{"compound": "orthorhombic ZnSb", "space_group": "Pbca", "method": "r²SCAN+rVV10 shifted to the HSE06 gap", "n (E ∥ a, λ = 589 nm)": 6.69, "refractive index n along [010] at λ = 589 nm": 4.55, "index of refraction along c at a wavelength of 589 nm": 4.46, "experimental value": "refractive index = 4.51 (single crystal, along a, polarised mid-infrared interference fringes), refractive index = 4.3 (single crystal, along c, polarised mid-infrared interference fringes)"}
{"compound": "EuBi2O4Br", "space_group": "No. 123", "method": "r²SCAN shifted to the HSE06 gap", "ordinary refractive index at 589 nm": 2.35, "index of refraction along c at a wavelength of 589 nm": 2.25}
{"compound": "BiSbBr6", "space_group": "C2", "method": "r²SCAN+rVV10 shifted to the HSE06 gap", "refractive index n for 589 nm light polarised normal to (001)": 2.48, "n (E ∥ a, λ = 589 nm)": 2.54, "refractive index n along [010] at λ = 589 nm": 2.54}
{"compound": "Rb2MnVS4", "space_group": "No. 70", "method": "r²SCAN+rVV10 shifted to the HSE06 gap", "n (E ∥ a, λ = 589 nm)": 3.87, "refractive index n along [010] at λ = 589 nm": 2.20, "index of refraction along c at a wavelength of 589 nm": 2.19}
{"compound": "NaLiCaCl4", "space_group": "No. 74", "method": "r²SCAN+rVV10 shifted to the HSE06 gap", "n (E ∥ a, λ = 589 nm)": 1.63, "refractive index n along [010] at λ = 589 nm": 1.64, "index of refraction along c at a wavelength of 589 nm": 1.64}
{"compound": "CsK2PdO2", "space_group": "Pnnm", "method": "r²SCAN+rVV10 shifted to the HSE06 gap", "n (E ∥ a, λ = 589 nm)": 1.68, "refractive index n along [010] at λ = 589 nm": 2.02, "index of refraction along c at a wavelength of 589 nm": 1.71}
{"compound": "Na2Cd(SO4)2·4H2O", "space_group": "No. 14", "method": "r²SCAN shifted to the HSE06 gap", "principal refractive index at 589 nm (37° from a)": 1.53, "refractive index n along [010] at λ = 589 nm": 1.54, "589 nm refractive index for polarization 46° off the c-axis": 1.54}
{"compound": "BaZnMoF7", "space_group": "P21/c", "method": "r²SCAN+U shifted to the HSE06 gap", "principal refractive index at 589 nm (38° from a)": 1.61, "refractive index n along [010] at λ = 589 nm": 1.62, "589 nm refractive index for polarization 41° off the c-axis": 1.63}
{"compound": "Cs3PmSb2O6", "space_group": "No. 164", "method": "r²SCAN shifted to the HSE06 gap", "ordinary refractive index at 589 nm": 1.96, "index of refraction along c at a wavelength of 589 nm": 1.88}
{"compound": "PmSm4N5", "space_group": "No. 79", "method": "r²SCAN shifted to the HSE06 gap", "ordinary refractive index at 589 nm": 2.75, "index of refraction along c at a wavelength of 589 nm": 2.79}
{"compound": "SrY2Si2S8", "space_group": "No. 9", "method": "r²SCAN shifted to the HSE06 gap", "refractive index n along [010] at λ = 589 nm": 2.35, "principal refractive index at 589 nm (19° from a)": 2.36, "589 nm refractive index for polarization 12° off the c-axis": 2.40}
{"compound": "AgBiP2Se6", "space_group": "No. 148", "method": "r²SCAN+rVV10 shifted to the HSE06 gap", "ordinary refractive index at 589 nm": 3.87, "index of refraction along c at a wavelength of 589 nm": 3.30}